Mg2La2Ag3AuIn2 (space group C2) by r2SCAN+SOC -> computed energy gap 0.00 eV
Li2PaBr6 (space group P-31m) by r2SCAN+rVV10 -> E$_{exf}$ 11.3 meV/Å^2, energy cost per atom of exfoliating a layer 51 meV per atom, depth of the monolayer valence band maximum below the vacuum level 5.41 eV, electron affinity (EA) of a single layer 4.14 eV
Sc$_3$AgO (space group I4/mcm) by r²SCAN -> mean interband ε″ (800–2500 nm) 23
ordered Mg$_{0.4}$Cd$_{0.6}$Se (space group I$\bar{4}$m2), $\mathrm{Cd_{Se}}$, site 2c at 0 0.5 0.25 by DD-RSH-CAM -> ε(+2/+1) − E$_v$ 2.06 eV, E$_c$ − ε(+2/+1) 0.86 eV, ε(+1/0) − E$_v$ 2.28 eV, E$_c$ − ε(+1/0) 0.64 eV, ε(0/-1) − E$_v$ 2.90 eV, E$_c$ − ε(0/-1) 0.02 eV
K$_2$Fe(SeO$_4$)$_2$·2H$_2$O (space group P$\bar{1}$) by r2SCAN+U -> electron occupation of the 3p subshell per potassium atom 6.0, centre of gravity of the occupied K 3p states with respect to the top of the valence band -12.50 eV, electron occupation of the 3d subshell per iron atom 6.2, centre of gravity of the occupied Fe 3d states with respect to the top of the valence band -3.12 eV, electron occupation of the 1s subshell per hydrogen atom 0.3, centre of gravity of the occupied H 1s states with respect to the top of the valence band -8.59 eV
ordered Ba$_{0.5}$Sr$_{0.5}$CuSeF (space group P4mm), $\mathrm{Va_{F}}$ by HSE06 -> ε(+1/0) − E$_v$ 1.67 eV, E$_c$ − ε(+1/0) 0.86 eV
Ba$_2$AuP (space group R$\bar{3}$m), neutral $\mathrm{Ba_{i}}$, 28-atom cell, from the pure elements by r²SCAN (remark: doubtful) -> defect formation enthalpy ΔH$_f$ 1.02 eV
YNiZnSi$_2$ (space group I$\bar{4}$m2) by r²SCAN -> daylight transmission at 10 nm thickness 30 %, width of the photon-energy range with hyperbolic dispersion 0.02 eV, mean interband ε″ (800–2500 nm) 26
Ca$_2$Ti$_3$O$_8$ (space group C2/m), $\mathrm{Nb_{Ti}}$, site 4h at 0 0.27 0.5 by r2SCAN with HSE06 band edges (remark: further charges may be stable) -> number of unpaired electrons (q = +1) 0.00, number of unpaired electrons (q = 0) 1
MgCrP$_4$O$_{12}$ (space group C2/c) by HSE06 -> maximum absolute local magnetic moment on Cr (atomic-sphere integration) 3.17 Bohr magnetons
Zr5GaSb2 (space group I4/mcm) by r²SCAN -> EFG V$_{zz}$ (Ga) 6.04 ×10²¹ V/m², electric field gradient asymmetry η at the gallium nucleus 0.00, magnitude of the Ga quadrupole coupling constant 25.0 MHz, highest Ga NQR frequency 12.5 MHz, EFG V$_{zz}$ (Sb) 12.3 ×10²¹ V/m², electric field gradient asymmetry η at the antimony nucleus 0.88
ZnIn$_2$SnO$_6$ (space group Ibca) by HSE06 -> computed minimum direct energy gap 2.64 eV, computed band gap in the presence of spin-orbit coupling 2.64 eV
NaCuSe (space group P4/nmm) by r2SCAN with spin–orbit coupling (remark: The undoped crystal's own electrons and holes change the coefficient by 10 μV/K or more up to 10¹⁸ per cm³ at 600 K and up to 10¹⁹ at 900 K, and the second set's often at heavier doping and lower temperature too. Those values, of which some even have their sign reversed, hang on the gap, and on giving electrons and holes the same relaxation time. r2SCAN usually makes a gap too narrow. HSE06 gives these bands a gap of 1.16 eV) -> Seebeck coefficient S of the undoped material at room temperature -644 uV/K, Seebeck coefficient S of the undoped material at 600 K -318 uV/K, Seebeck coefficient S of the undoped material at 900 K -213 uV/K
diamond (C), $\mathrm{Ce_{C}}$ by DD-RSH-CAM -> ZPL (e⁻ capture at q = +1) 4.05 eV, mean energy of the phonons coupled to electron capture by a center of charge +1 67 meV
Co$_2$Si (space group Fm$\bar{3}$m), -2% biaxial strain in the (001) plane by LDA -> density of states within about 0.2 eV of the Fermi energy 1.446 states/eV per atom, avg. Fermi velocity v$_F$ 3.021 10⁵ m/s, spin polarization around the Fermi energy -18.24 %, highest spin moment of any atom 0.150 Bohr magnetons, E$_{strain}$ 9.089 meV per atom, average in-plane stress (tensile positive) -6.366 GPa
Y3AgAu (space group Cmcm) by r²SCAN -> formation energy per atom -0.49 eV per atom
Ni$_3$Pd$_3$Sn$_2$ (space group Pmmm) by r²SCAN -> imaginary dielectric function ε$_2$ (interband only) at 3 eV 11, imaginary dielectric function ε$_2$ (interband only) at 5 eV 6.6
Sr4NiO6 (space group R-3c) by r2SCAN+U -> net spin moment 0.00 μB per atom
BaNdCo2O5 (space group P4/mmm) by r²SCAN -> AFM transition temperature T$_N$ with 4f local moments omitted 175 K, T$_{MF}$ (4f moments excluded) 252 K, θ$_{CW}$ without 4f moments 61 K, energy span of the magnon dispersion 71 meV, largest spin-wave velocity 12 km/s, lowest magnon velocity 6.2 km/s
Ti$_3$Rh$_4$Cu (space group P4/mmm) by r²SCAN -> mean Bader basin volume V$_{Bader}$ of Ti 9.1 Å^3, mean Bader basin volume V$_{Bader}$ of Rh 18.5 Å^3, mean Bader basin volume V$_{Bader}$ of Cu 11.8 Å^3
ordered Ga$_{0.6}$Al$_{0.4}$P(1 0 0) surface (space group Imm2), 7.7 Å film by EV93 -> surface IP 5.35 eV
xenotime ErPO$_4$ by r2SCAN+rVV10 -> volume per atom 11.5 Å^3/atom; vs experiment: volume = 11.73 Å³/atom (diffraction)
MgPdCuAl (space group F$\bar{4}$3m) by r²SCAN (remark: metallic, and in good metals electrons carry most of the heat) -> K/μ 2.39, compressional wave velocity 5.44 km/s, shear sound velocity 2.82 km/s, average sound velocity 3.16 km/s, Debye temperature 386 K, minimal lattice thermal conductivity (k$_{min}$) 1.0 W/(m·K)
LaScO$_3$ (100) (orthorhombic perovskite structure)/Cd (0001) interface by r2SCAN+rVV10 with HSE06 band edges -> E$_c$ − E$_F$ at the interface 2.25 eV
Ba$_2$In$_3$Bi$_2$ (space group C2/m) by r2SCAN+rVV10 -> formation energy per atom -0.63 eV per atom
CaBiF$_6$ (space group R$\bar{3}$) by r²SCAN (remark: may be too low, without LO-TO splitting) -> highest lattice vibrational frequency 529 cm-1
Sr$_6$IrCu (space group C2/m) by r2SCAN+rVV10 -> elastic constant C$_{44}$ 7.6 GPa, elastic constant C$_{55}$ 13.3 GPa, elastic constant C$_{66}$ 7.9 GPa, elastic constant C$_{15}$ -3.9 GPa, elastic constant C$_{25}$ 1.6 GPa, elastic constant C$_{35}$ -2.9 GPa
Na2LaScTe4 (space group P2/m) by r2SCAN+rVV10 -> volume per atom 31.4 Å^3/atom
Sr$_3$LaV$_4$O$_{12}$ (space group I4/m) by r2SCAN+U -> max. atomic-sphere spin moment m$_s$ 0.94 Bohr magnetons, energy of the most stable non-altermagnetic spin configuration with respect to the most stable altermagnetic one -36 meV per magnetic atom
Re$_2$Co$_{21}$B$_6$ (space group Fm$\bar{3}$m) by r²SCAN -> mean Bader basin volume V$_{Bader}$ of Re 15.2 Å^3, mean Bader basin volume V$_{Bader}$ of Co 9.8 Å^3, mean Bader basin volume V$_{Bader}$ of B 7.2 Å^3
Bi$_2$(SO$_4$)$_3$ (space group C2/c) by r2SCAN shifted to the HSE06 gap -> refractive index n for 589 nm light polarised at 22° to the c axis 1.77, index of refraction along b at a wavelength of 589 nm 1.78, real part of the refractive index at 589 nm with the electric field 13° off the a axis 1.80
Si$_2$N$_2$O (space group Cmc2$_1$), $\mathrm{Va_{O}}$–$\mathrm{Va_{O}}$ complex by PBE0 -> binding energy (energy released on pairing) for ($\mathrm{Va_{O}}$-$\mathrm{Va_{O}}$)$^{••}$ formed from $\mathrm{Va_{O}}^{×}$ + $\mathrm{Va_{O}}^{••}$ 0.05 eV, binding energy (energy released on pairing) for ($\mathrm{Va_{O}}$-$\mathrm{Va_{O}}$)$^{×}$ formed from $\mathrm{Va_{O}}^{×}$ + $\mathrm{Va_{O}}^{×}$ 0.13 eV, binding energy (energy released on pairing) for ($\mathrm{Va_{O}}$-$\mathrm{Va_{O}}$)′ formed from $\mathrm{Va_{O}}$′ + $\mathrm{Va_{O}}^{×}$ 0.66 eV, binding energy (energy released on pairing) for ($\mathrm{Va_{O}}$-$\mathrm{Va_{O}}$)′′ formed from $\mathrm{Va_{O}}$′ + $\mathrm{Va_{O}}$′ 0.49 eV